tetragonal Co$_3$GeSi$_5$ [No. 129] by r2SCAN -> volume per atom 12.8 Å3/atom
monoclinic La$_3$Au$_4$In$_2$ [No. 12] by r2SCAN -> volume per atom 25.2 Å3/atom
monoclinic Nd$_2$CoMnO$_6$ [No. 12] by r2SCAN+U -> volume per atom 11.5 Å3/atom
Nd7B8C8TeSeS3 [P1] by r2SCAN+rVV10 -> volume per atom 14.8 Å3/atom
PdAuIn2 [P4/mmm], at 15 GPa by vdW-DF3-opt2 -> volume per atom 16.9 Å3/atom
chalcopyrite silver thioaluminate by r2SCAN -> volume per atom 21.2 Å3/atom; vs measured: volume 20.80 Å³/atom (diffraction)
rhombohedral Al$_2$AsSb [No. 160], -1% uniaxial strain along [11-20] by PET-MAD-S 1.6 (machine-learned potential) -> volume per atom 26.0 Å3/atom
rhombohedral CaYbNBr [No. 160] by r2SCAN -> volume per atom 19.9 Å3/atom
trigonal W$_3$S$_2$Se$_2$Te$_2$ [No. 156], at 0.5 GPa by PET-OMat-S+D3(BJ) (machine-learned potential) -> volume per atom 20.8 Å3/atom
RhSF [P63mc] by r2SCAN -> volume per atom 16.1 Å3/atom
cubic CrSbS [No. 198] by r2SCAN -> volume per atom 20.1 Å3/atom
trigonal WTa$_3$Se$_4$Te$_4$ [No. 156] by SCAN+rVV10 -> volume per atom 23.9 Å3/atom
CrSn2F6 [P-1] by r2SCAN+U+rVV10 -> volume per atom 15.4 Å3/atom
rhombohedral MgZnBi$_4$Se$_8$ [No. 160] by HSE06 -> volume per atom 29.3 Å3/atom
Sr3Ca2Ge2N6 [C2/m] by r2SCAN -> volume per atom 16.4 Å3/atom
TiPdAu2 [Pmmn] by PBEsol -> volume per atom 15.7 Å3/atom
monoclinic KIBr [No. 12] by PBEsol -> volume per atom 45.0 Å3/atom
orthorhombic SrAg$_6$Au$_6$ [No. 71] by r2SCAN -> volume per atom 19.4 Å3/atom
Ba3Ge6O12N2 [P-3] by r2SCAN -> volume per atom 15.1 Å3/atom
niobium iron antimonide half-Heusler by vdW-DF-cx -> volume per atom 17.1 Å3/atom
rhombohedral LaHfAs$_2$ [No. 166] by r2SCAN -> volume per atom 23.9 Å3/atom
orthorhombic BeGeN$_2$ [No. 33] by r2SCAN+U -> volume per atom 9.2 Å3/atom
tetragonal Ba$_2$CdS$_2$F$_2$ [No. 115] by r2SCAN -> volume per atom 23.3 Å3/atom
LiAlSe2 [I-42d] by r2SCAN -> volume per atom 23.2 Å3/atom
LuNiC2 [Amm2] by r2SCAN+D4 -> volume per atom 11.3 Å3/atom
rhombohedral Te$_2$Se [No. 160], +1.2% biaxial strain in the (0001) plane by r2SCAN+D3(BJ) -> volume per atom 31.2 Å3/atom
orthorhombic YRuWO$_6$ [No. 33] by r2SCAN -> volume per atom 11.8 Å3/atom
MgAuP [P63/mmc] by r2SCAN -> volume per atom 18.2 Å3/atom
RuNiAgAl2 [I4mm] by optB86b-vdW -> volume per atom 13.7 Å3/atom
monoclinic Ba$_2$PrOsO$_6$ [No. 12] by r2SCAN -> volume per atom 15.7 Å3/atom
trigonal W$_2$SSe$_2$Te [No. 156], -0.8% biaxial strain in the (0001) plane by rev-vdW-DF2 -> volume per atom 20.8 Å3/atom
tetragonal Ti$_3$MoWAl [No. 139] by r2SCAN+SOC -> volume per atom 16.0 Å3/atom